{"formula": "Sr2MgAl2", "sg": "#71", "xc": "DFT-r2SCAN", "Drude plasma energy ħΩ_p [eV]": 3.73, "Fermi velocity v_F (rms) [×10⁵ m/s]": 5.40, "figure of merit ρ_0λ [×10⁻¹⁶ Ω m²]": 20.5, "lowest plasma frequency ω_p [eV]": 2.32, "largest principal plasma frequency [eV]": 4.54, "ρλ along the most favorable axis [×10⁻¹⁶ Ω m²]": 14.6}
{"formula": "C4H7BF2N2O2", "sg": "#14", "xc": "r2SCAN+rVV10", "energy above hull (E_hull) [meV atom⁻¹]": 299, "atomisation energy per atom [eV/atom]": 4.66, "crystal density [g/cm³]": 1.69}
{"formula": "La2Co3CuGe4", "sg": "#115", "xc": "DFT-r2SCAN", "d ln M/d ln V": 1.56, "inverse volume compressibility [GPa]": 103}
{"formula": "CuInCr4S8", "sg": "#216", "xc": "DFT-r2SCAN", "pressure shift rate of the highest-frequency vibrational mode [cm-1/GPa]": 6.4, "mode Grüneisen parameter γ(ω_max)": 1.46, "lowest mode Grüneisen constant from 50 cm-1 upwards": -0.1, "bulk modulus [GPa]": 92}
{"formula": "Sc2Mo", "sg": "#129", "xc": "DFT-r2SCAN", "imaginary part of the dielectric constant due to interband transitions at 0.5 eV": 85, "imaginary part of the dielectric constant due to interband transitions at 0.75 eV": 61, "imaginary part of the dielectric constant due to interband transitions at 1 eV": 43, "imaginary part of the dielectric constant due to interband transitions at 1.25 eV": 30, "imaginary part of the dielectric constant due to interband transitions at 1.5 eV": 23, "imaginary part of the dielectric constant due to interband transitions at 2 eV": 17}
{"formula": "a-Si0.59Al0.35B0.06O1.013N0.522", "xc": "DFT-r2SCAN", "remark": "a learned potential made the glass", "ε(0)": 7.343}
{"formula": "Sr2ZrTiO6", "sg": "#6", "xc": "AM05", "directional harmonic mean hole mass ⟨1/m_h*⟩⁻¹ [m₀]": 2.842}
{"formula": "BaPtZnIn", "sg": "#160", "case": "-0.75% uniaxial strain along [0001]", "xc": "DFT-r2SCAN", "volume per atom [A^3/atom]": 27}
{"formula": "ErS on AlGaN2(000-1)", "xc": "DFT-r2SCAN", "specific interface energy γ_i [J/m²]": 0.63}
{"formula": "LiSrLa3ZnSb2O12(01-1) slab", "sg": "#1", "xc": "DFT-r2SCAN", "γ_surf [J/m²]": 1.1}
{"formula": "KInSbH", "sg": "#160", "xc": "r2SCAN+rVV10 shifted to the HSE06 gap", "refractive index perpendicular to the c axis at 589 nm": 3.35, "refractive index n in the crystallographic c direction at λ = 589 nm": 2.63}
{"formula": "AgIn4Ga", "sg": "I4/mcm", "xc": "DFT-r2SCAN", "volume-specific absorption cross-section σ_abs/V of a small sphere in H₂O (400–700 nm) [μm²/μm³]": 5.2, "volume-specific absorption cross-section σ_abs/V of a small sphere in H₂O (700–1350 nm) [μm²/μm³]": 1.4}
{"formula": "Na2UO4", "sg": "#65", "xc": "DFT-HSE06", "enthalpy of formation [eV/atom]": -2.7, "lab value": "Na2UO4 (rhomb): formation enthalpy -1889.5 kJ/mol (298 K)"}
{"formula": "SrAm2(PO4)2", "sg": "#166", "xc": "DFT-r2SCAN", "m(Am) [Bohr magnetons]": 6.25}
{"formula": "Mg3Ir2PdIn3(10-10) slab", "sg": "#189", "case": "13.3 Å film", "xc": "DFT-r2SCAN", "density of states N(E) averaged over approximately E_F ± 0.2 eV [states/eV per atom]": 0.401}
{"formula": "CrRu2", "sg": "P63/mmc", "case": "(10-10) surface, 10.7 Å film", "xc": "DFT-r2SCAN", "remark": "doubtful: it includes the strain energy of another functional's geometry", "γ_surf [J/m²]": 2.4}
{"formula": "C9H16N3O5P", "sg": "P-1", "xc": "r2SCAN+SOC", "SOC-induced valence-band spin splitting [meV]": 0.00, "valence-band spin-splitting coefficient α [eV Å]": 0.00, "conduction-electron spin splitting [meV]": 0.00, "linear spin-splitting coefficient of the conduction band [eV Å]": 0.00}
{"formula": "CsCu3O2", "sg": "#164", "xc": "DFT-r2SCAN", "pressure shift rate of the highest-frequency vibrational mode [cm-1/GPa]": 8.3, "mode Grüneisen parameter γ(ω_max)": 0.26, "lowest mode Grüneisen constant from 50 cm-1 upwards": -0.2, "bulk modulus [GPa]": 20}
{"formula": "CaLa3Zn4", "sg": "P4/mmm", "xc": "DFT-r2SCAN", "magnetization [T]": 0.012, "spin polarization at E_F [%]": -4}
{"formula": "K6BiF12", "sg": "R-3", "xc": "DFT-HSE06", "calculated band-gap energy [eV]": 0.0}
{"formula": "K3Na2LiTeO6", "sg": "#9", "case": "hole carriers", "xc": "r2SCAN+SOC", "remark": "The holes are so heavy that they may hop rather than move in bands, which the calculation assumes", "peak τ-scaled power factor σS²/τ at 300 K [×10¹⁰ W/(m K² s)]": 6.4, "peak τ-scaled power factor σS²/τ at 600 K [×10¹⁰ W/(m K² s)]": 6.8, "peak τ-scaled power factor σS²/τ at 900 K [×10¹⁰ W/(m K² s)]": 6.2}
{"formula": "BaMn2In2", "sg": "#139", "xc": "DFT-PBEsol", "lowest zone-center optical phonon frequency (negative if imaginary) [1/cm]": 11.44}
{"formula": "CoRh7Al8", "sg": "#139", "case": "close pair", "xc": "DFT-r2SCAN", "density of states N(E) averaged over approximately E_F ± 0.4 eV [states/eV per atom]": 0.322, "defect pairing energy (negative when pairing is favourable) [eV]": -0.043}
{"formula": "NiIrTeO6", "sg": "#163", "xc": "r2SCAN+U", "nickel 3d density of states at the Fermi energy per eV per nickel atom": 0.048, "iridium 5d density of states at the Fermi energy per eV per iridium atom": 1.56, "tellurium 5s density of states at the Fermi energy per eV per tellurium atom": 0.014, "tellurium 5p density of states at the Fermi energy per eV per tellurium atom": 0.028, "oxygen 2p density of states at the Fermi energy per eV per oxygen atom": 0.18}
{"formula": "delafossite AgGaO2", "sg": "#166", "xc": "CAM-B3LYP", "calculated band-gap energy [eV]": 5.2, "lab value": "optical gap 2.4 eV (powder, optical onset)"}
{"formula": "Sr3Bi2", "sg": "R-3", "xc": "r2SCAN+rVV10", "calculated energy gap including spin-orbit interaction [eV]": 0.21}
{"formula": "SrSbF5", "sg": "#57", "xc": "DFT-r2SCAN", "hole effective mass along [001] [m₀]": 2.4, "hole effective mass along [100] [m₀]": 4.7, "m*_h,b [m₀]": 5.5}
{"formula": "moganite (SiO2)", "sg": "C2/c", "case": "interstitial Cu", "xc": "DFT-HSE06", "(2+/+) CTL above the VBM [eV]": 1.47, "(2+/+) CTL below the CBM [eV]": 6.30, "(+/−) CTL above the VBM [eV]": 6.34}
{"formula": "CH10AlFN2O6P2", "sg": "#63", "case": "V_{F}", "xc": "r2SCAN+rVV10 with HSE06 band edges", "remark": "further charges may be stable", "full width at half maximum of the emission band at 300 K for hole capture at charge 0 [eV]": 0.93}
{"formula": "CuTaF6", "sg": "#12", "xc": "r2SCAN+rVV10", "calculated minimum direct energy gap [eV]": 1.80, "calculated energy gap including spin-orbit interaction [eV]": 1.67}
{"formula": "BaAg2SnSeS3", "sg": "#1", "case": "F_{S}, site 1a at 0.56 0.65 0.48, in the growth that favours it most", "xc": "r2SCAN+rVV10 with HSE06 band edges", "energy of defect formation with the Fermi level at the gap centre [eV]": 1.52}
{"formula": "Sc2NiPtC", "sg": "#123", "xc": "DFT-r2SCAN", "stiffness matrix element C11 [GPa]": 257, "stiffness matrix element C12 [GPa]": 66.3, "stiffness matrix element C13 [GPa]": 94.4, "stiffness matrix element C33 [GPa]": 364, "stiffness matrix element C44 [GPa]": 50.0, "stiffness matrix element C66 [GPa]": 63.6}